| Compound | Space group | Case | Functional | Remark | Result | observed |
|---|---|---|---|---|---|---|
| YSc₂Se₃I₃ | No. 59 | - | r²SCAN+rVV10 | - | energy of formation -1.80 eV/atom | - |
| Tm2SeS2 | P1 | - | DFT (r2SCAN) | - | density 6.13 g/cm³; energy above competing phases 28 meV/atom | - |
| RuAl6 | R-3 | - | DFT (PBEsol) | - | density of states within about 0.2 eV of the Fermi level 0.269 states/eV per atom; shear modulus (Hill average) 69.34 GPa; Young's modulus (Hill average) 174.9 GPa; elastic constant C11 220.0 GPa; elastic constant C12 96.44 GPa; elastic constant C13 67.64 GPa | - |
| VOF | No. 31 | - | PBE+U | - | energy of formation -2.84 eV/atom | - |
| Zr₂As₄O₁₃F₂ | No. 5 | - | r²SCAN+rVV10 | - | volume 15.9 Å³/atom | - |
| BiI₂Cl | No. 71 | - | r²SCAN+D4 | - | density 5.19 g/cm³; energy above competing phases 32 meV/atom | - |
| Li₁₁Cu₇Sb₂ | No. 164 | - | r²SCAN, for the best-conducting or the mean polarisation | above a zero of ε1 at 1.79 eV that is too damped to count | energy of the lowest plasmon for the best-conducting or the mean polarisation 11.09 eV | - |
| Hf2S3 | C2/m | - | DFT (r2SCAN) | - | mean absorption of a small sphere in water from 700 to 1350 nm 9.0 μm² per μm³; mean absorption of a small sphere in water from 400 to 700 nm 29.2 μm² per μm³ | - |
| In₂NP | No. 115 | - | PET-OMAD-S (machine-learned potential) | - | volume 20.0 Å³/atom | - |
| TaOs₆Ir₃ | No. 11 | - | DFT (PBE) | - | energy of formation -0.23 eV/atom | - |
| BaMo₂N₄ | No. 182 | - | DFT (r2SCAN) | - | width of the hyperbolic range of photon energy 0.02 eV; chroma C* 25; lightness L* 55; redness a* 23; yellowness b* 8; least plasma energy over polarisations 1.87 eV | - |
| ThSnOS₂ | No. 129 | - | r²SCAN+rVV10 | - | exfoliation energy 30.3 meV/Å² | - |
| ZrTi4N5 | I4/m | - | DFT (r2SCAN) | - | density 5.82 g/cm³; cohesive energy 6.73 eV/atom; states at Fermi level 0.431 per eV per atom | - |
| SiC | No. 31 | - | hybrid DFT (HSE06) | - | computed least direct gap 3.00 eV | SiC (3C, F-43m): smallest direct gap = 6.0 eV (298 K) |
| RhO(OH) | Pmn21 | - | DFT (r2SCAN) | - | static permittivity 12.5 | - |
| K₃Ta(O₂)₄ | No. 121 | - | G0W0 with the Bethe-Salpeter equation (from r²SCAN) | - | energy of the lowest direct exciton by G0W0 and the Bethe-Salpeter equation 4.01 eV; computed binding energy of the exciton that the optical gap counts 2.99 eV | - |
| Ba₃Mo₂O₂(PO₄)₄ | No. 2 | - | r²SCAN+U | the magnetic order is undecided | largest atomic moment 0.44 μB; magnetisation 0.06 T | - |
| double perovskite Sr₂LuTaO₆ | - | - | DFT (r2SCAN) | - | density 7.56 g/cm³; energy above competing phases -59 meV/atom; cohesive energy 6.77 eV/atom | - |
| γ-MoC | - | under 5 GPa | DFT (PBEsol) | - | change in volume -1.301 % | - |
| Ni₃Pb₂Se₂ shandite | - | - | hybrid DFT (HSE06) | - | computed band gap 0.00 eV | - |
| Sr₂CaSnS₄ | No. 31 | - | DFT (r2SCAN) | - | volume 26.3 Å³/atom | - |
| Ag₂CrO₄ | No. 70 | - | r²SCAN+rVV10 | - | volume 13.4 Å³/atom | Ag2CrO4 (Pnma): volume = 13.99 Å³/atom (diffraction) |
| SnO₂ | - | two-dimensional (2D) nanosheet, two stacked monolayers, same orientation, oxygen above deeper-lying oxygen | PBE+D3(BJ) | - | binding energy of the two layers 0.293 J/m² | - |
| ordered Sn₀.₂₅Si₀.₇₅ | No. 115 | +1.5% (001) biaxial strain | DFT (PBEsol) | doubtful: the gap is so narrow that the bands may be inverted | mean electron mass 0.24 m_e | - |